Calculated properties

With the RPA on formation and cohesion (on r2SCAN's orbitals), we obtain for CaMg(BO3)F [No. 62] an ACFDT-RPA formation energy of -3.24 eV per atom and a RPA cohesive energy of 5.61 eV per atom.
With the RPA on formation and cohesion (on r2SCAN's orbitals), we obtain for SrSi2 [No. 186] an ACFDT-RPA formation energy of -0.24 eV per atom and a RPA cohesive energy of 3.73 eV per atom. In the lab, SrSi2 (I41/amd) shows a formation enthalpy of -120.9 kJ/mol (298 K, Knudsen effusion mass spectrometry and weight loss).
With the RPA on formation and cohesion (on r2SCAN's orbitals), we obtain for ZnBeSi2N4 [No. 82] an ACFDT-RPA formation energy of -1.09 eV per atom and a RPA cohesive energy of 5.13 eV per atom.
With the RPA on formation and cohesion (on r2SCAN's orbitals), we obtain for Sc2Ir5AlB2 [No. 127] an ACFDT-RPA formation energy of -0.96 eV per atom and a RPA cohesive energy of 6.81 eV per atom.
Calculations on chalcopyrite BeSiAs2 with the RPA on formation and cohesion (on r2SCAN's orbitals) yield an ACFDT-RPA formation energy of -0.32 eV per atom.
With the RPA on formation and cohesion (on r2SCAN's orbitals), we obtain for Ba3SbBO3 [No. 194] an ACFDT-RPA formation energy of -2.55 eV per atom and a RPA cohesive energy of 5.18 eV per atom.